Calculated properties

formula, symmetry, case, method, result
I4/mcm W5Si3(100) on Im-3m Mo(100), -, -, r2SCAN+rVV10, work of separation 3.87 J m⁻²; shortest interatomic distance across the interface 2.44 angstrom; contact potential difference 0.44 eV
MgAg₂F₈(0 0 1), No. 14, "terminated by F (out of AgF), with F, Ag (out of AgF), F, F, Mg, F, F, AgF, F, F, AgF and F beneath, from the bulk band edges", DFT-HSE06, valence band maximum below the vacuum level 11.17 eV
GdPS4, I41/acd, -, an estimate of Ce³⁺'s light (PBEsol ΔSCF and a learned potential's force constants), "predicted Stokes shift ΔS of the Ce³⁺ activator 0.41 eV; est. emission FWHM per band (Ce³⁺ doublet, 300 K) 256 meV"
CoCl3, C2/m, "sheet, 3 layers", rVV10, cleavage energy 0.31 J m⁻²
Zr2Ni2GeSb, I-42d, "(110) surface, 4.2 Å film", DFT-r2SCAN, electronic density of states near the Fermi level (within about 0.2 eV) 1.018 states/eV per atom
CeAgNa₂Cl₈, No. 2, -, r2SCAN+rVV10, computed minimum direct band gap 0.65 eV
GaCu₂AgS₄, No. 31, -3% [001] uniaxial strain, TPSS, electronic density of states near the Fermi level (within about 0.4 eV) 0.688 states/eV per atom
ScBaF₆, No. 166, -, DFT-r2SCAN, reflectance (λ = 450 nm) 3 %; reflectance (λ = 550 nm) 2 %; reflectance (λ = 633 nm) 2 %; reflectance (λ = 650 nm) 2 %